When the (110) surface of MoMnAs [F-43m] (7.9 Å film) is calculated with PBEsol+DMFT, the Sommerfeld parameter γ is 13.086 mJ/(mol K²).

When triclinic RbAu₂F₈ [P-1, triclinic] is calculated with r²SCAN, the formation energy relative to the convex hull is 55 meV per atom, the E_coh per atom is 2.85 eV atom⁻¹, the electronic density of states at the Fermi level N(EF) is 0.24 per eV per atom, the Sommerfeld parameter γ from the bare DOS at EF is 6.2 mJ/(mol K²), the crystal density is 6.01 g/cm³ and the ΔEf with SOC is -1.552 eV atom⁻¹.

We ran r²SCAN on tetragonal Ni₂CuIn [P4/mmm, tetragonal] and found that its softest optical mode frequency at q = 0 (negative if unstable) is 128.8 cm^-1, its linear CTE α_avg (300 K) is 13.39 ×10⁻⁶ K⁻¹, its macroscopic Grüneisen parameter at 300 K is 2.123, its Cp (300 K) is 97.84 J/(mol K) and its entropy at 298.15 K is 133.28 J/(mol K).

When orthorhombic MoAl₂ [Cmcm, orthorhombic] is calculated with PBEsol+DMFT, the Sommerfeld parameter γ is 2.568 mJ/(mol K²).

When monoclinic V₂SnPt₂Se₁₀ [Cm, monoclinic] is calculated with PBEsol+DMFT, the Sommerfeld parameter γ is 70.53 mJ/(mol K²).

We ran r²SCAN on tetragonal Sr₂Ir₄SnSb₃ [P-4m2, tetragonal] and found that its formation energy relative to the convex hull is 16 meV per atom, its E_coh per atom is 4.88 eV atom⁻¹, its electronic density of states at the Fermi level N(EF) is 0.39 per eV per atom, its Sommerfeld parameter γ from the bare DOS at EF is 9.1 mJ/(mol K²), its crystal density is 10.81 g/cm³ and its ΔEf with SOC is -0.558 eV atom⁻¹.

We ran PBEsol+DMFT on monoclinic Ag₄CuNiAl₂Te₈ [C2, monoclinic] and found that its Sommerfeld parameter γ is 32.27 mJ/(mol K²).

We ran r²SCAN on rhombohedral Zr₃NbC₂N₂ [R-3m, rhombohedral] and found that its formation energy relative to the convex hull is 6 meV per atom, its E_coh per atom is 7.45 eV atom⁻¹, its electronic density of states at the Fermi level N(EF) is 0.30 per eV per atom, its Sommerfeld parameter γ from the bare DOS at EF is 5.60 mJ/(mol K²) and its crystal density is 7.18 g/cm³.

When orthorhombic PtGa [Pnma, orthorhombic] is calculated with r²SCAN, harmonic, at constant volume, the harmonic heat capacity CV at 298 K (r2SCAN) is 47.8 J/(mol K).

We ran r²SCAN on tetragonal SrAu₈Zn₄ [I4/mmm, tetragonal] and found that its formation energy relative to the convex hull is 0.0 meV per atom, its E_coh per atom is 3.06 eV atom⁻¹, its electronic density of states at the Fermi level N(EF) is 0.29 per eV per atom, its Sommerfeld parameter γ from the bare DOS at EF is 9.0 mJ/(mol K²), its crystal density is 13.84 g/cm³ and its ΔEf with SOC is -0.360 eV atom⁻¹.

When monoclinic Sr₂WTiO₆ [C2/m, monoclinic] (-0.8% uniaxial deformation along [100]) is calculated with PBEsol+DMFT, the Sommerfeld parameter γ is 8.28 mJ/(mol K²).

We ran r²SCAN on monoclinic BiO₂ (bismuth dioxide) [C2/c, monoclinic] and found that its heat capacity at constant volume (50 K) is 0.59 k_B per atom, its heat capacity at constant volume (100 K) is 1.23 k_B per atom, its heat capacity at constant volume (200 K) is 2.03 k_B per atom, its heat capacity at constant volume (298 K) is 2.44 k_B per atom, its heat capacity at constant volume (600 K) is 2.83 k_B per atom and its heat capacity at constant volume (1000 K) is 2.93 k_B per atom.

When Mg8Pt4B [Fd-3m] is calculated with r²SCAN, the specific heat capacity at 300 K is 0.306 J g⁻¹ K⁻¹ and the Cel is 3 J/(mol K).

We ran r²SCAN on orthorhombic Y₂CoIrGa₄ [Amm2, orthorhombic] and found that its formation energy relative to the convex hull is 54 meV per atom, its E_coh per atom is 4.59 eV atom⁻¹, its electronic density of states at the Fermi level N(EF) is 0.68 per eV per atom, its Sommerfeld parameter γ from the bare DOS at EF is 12.80 mJ/(mol K²), its crystal density is 8.25 g/cm³ and its ΔEf with SOC is -0.661 eV atom⁻¹.

We ran r²SCAN on monoclinic La₄RuIn₂ [P2₁/m, monoclinic] and found that its formation energy relative to the convex hull is 76 meV per atom, its E_coh per atom is 4.30 eV atom⁻¹, its electronic density of states at the Fermi level N(EF) is 0.71 per eV per atom, its Sommerfeld parameter γ from the bare DOS at EF is 11.76 mJ/(mol K²) and its crystal density is 6.81 g/cm³.

When LaNiO2 [P4/mmm] (-2% biaxial strain in the (100) plane) is calculated with PBEsol+DMFT (remark: doubtful: the differences between the cells may be largely numerical noise or rounding), the Sommerfeld parameter γ is 24.992 mJ/(mol K²).

When tetragonal NbPd₄ [I4/m, tetragonal] is calculated with r²SCAN, the formation energy relative to the convex hull is 25 meV per atom, the E_coh per atom is 4.93 eV atom⁻¹, the electronic density of states at the Fermi level N(EF) is 0.69 per eV per atom, the Sommerfeld parameter γ from the bare DOS at EF is 8.15 mJ/(mol K²) and the crystal density is 11.3 g/cm³.

We ran r²SCAN on cubic DyCu₄Au [F-43m, cubic] (remark: 4f levels left out) and found that its formation energy relative to the convex hull is 0.0 meV per atom, its electronic density of states at the Fermi level N(EF) is 0.52 per eV per atom, its Sommerfeld parameter γ from the bare DOS at EF is 7.38 mJ/(mol K²), its crystal density is 11.63 g/cm³ and its ΔEf with SOC is -0.371 eV atom⁻¹.

We ran PBEsol+DMFT on the tetragonal Pt₂PdNi₆(100) surface [P4₂/mnm, tetragonal] (film thickness 3.8 Å) and found that its Sommerfeld parameter γ is 230.58 mJ/(mol K²).

We ran r²SCAN on Co2Sn3 [R-3c] and found that its formation energy relative to the convex hull is 152 meV per atom, its E_coh per atom is 3.69 eV atom⁻¹, its electronic density of states at the Fermi level N(EF) is 0.40 per eV per atom, its Sommerfeld parameter γ from the bare DOS at EF is 4.70 mJ/(mol K²), its crystal density is 8.12 g/cm³ and its ΔEf with SOC is 0.153 eV atom⁻¹.

We ran r²SCAN, harmonic on orthorhombic Y₃RhO [Pnma, orthorhombic] and found that its r2SCAN ratio of the top to the bottom of the first phonon gap (1 if gapless) is 1.06, its zero-point energy EZP from r2SCAN phonons is 30.5 meV per atom and its r2SCAN phonon entropy Sph(298 K) is 174.5 J/(mol K).

We ran PBEsol+DMFT on monoclinic V₂FeCo₃ [C2, monoclinic] and found that its Sommerfeld parameter γ is 47.064 mJ/(mol K²).

We ran r²SCAN on orthorhombic bismuth metasilicate (Bi2SiO5) [Cmc2₁, orthorhombic] and found that its volume V at T = 300 K is 14.08 Å3/atom, its crystal density (300 K) is 7.75 g/cm³, its static bulk modulus B0 is 75 GPa, its bulk modulus at 0 K is 72 GPa, its bulk modulus at 300 K is 70 GPa and its Cp(300 K) is 151.2 J/(mol K). In experiments on Bi2SiO5 (monoclinic ferroelectric, Cc), the bulk modulus is 69 GPa (300 K, high-pressure synchrotron powder XRD).

When monoclinic ZrTaTe₄ [C2/m, monoclinic] is calculated with r²SCAN+rVV10, the formation energy relative to the convex hull is 40 meV per atom, the E_coh per atom is 4.76 eV atom⁻¹, the electronic density of states at the Fermi level N(EF) is 0.46 per eV per atom, the Sommerfeld parameter γ from the bare DOS at EF is 6.48 mJ/(mol K²), the crystal density is 7.49 g/cm³ and the ΔEf with SOC is -0.699 eV atom⁻¹.